{"formula": "Tl2AgCuI4", "sg": "I-42m", "xc": "r2SCAN", "ε_∞": 6.43}
{"formula": "ThNCl", "sg": "No. 129", "xc": "r2SCAN", "ε_∞": 5.50}
{"formula": "AlBiSrO₄", "sg": "No. 8", "xc": "r2SCAN", "ε_∞": 4.79, "frequency of the softest optical mode at the Brillouin-zone center [cm⁻¹]": 76, "frequency of the highest optical mode at the Γ point (LO–TO splitting included) [cm⁻¹]": 700, "mean infrared-active phonon frequency [cm⁻¹]": 110}
{"formula": "La₃SbO₇", "sg": "No. 63", "xc": "r2SCAN", "ε_∞": 4.18, "frequency of the softest optical mode at the Brillouin-zone center [cm⁻¹]": 43, "frequency of the highest optical mode at the Γ point (LO–TO splitting included) [cm⁻¹]": 725, "mean infrared-active phonon frequency [cm⁻¹]": 64}
{"formula": "α-quartz GeO2", "sg": "P3121", "xc": "r2SCAN", "ε_∞": 2.95, "frequency of the softest optical mode at the Brillouin-zone center [cm⁻¹]": 122, "frequency of the highest optical mode at the Γ point (LO–TO splitting included) [cm⁻¹]": 965, "mean infrared-active phonon frequency [cm⁻¹]": 312, "experiment": "GeO2 (P42/mnm): electronic permittivity 4.1 (in the basal plane)"}
{"formula": "ZrCl₄", "sg": "No. 65", "xc": "r2SCAN", "ε_∞": 3.43}
{"formula": "Pb₃Sb₂Te₂S₄", "sg": "No. 166", "xc": "r2SCAN", "ε_∞": 17.82}
{"formula": "ordered CuAs₁.₅P₀.₅", "sg": "No. 2", "xc": "r2SCAN", "ε_∞": 18.36, "frequency of the softest optical mode at the Brillouin-zone center [cm⁻¹]": 61, "frequency of the highest optical mode at the Γ point (LO–TO splitting included) [cm⁻¹]": 361}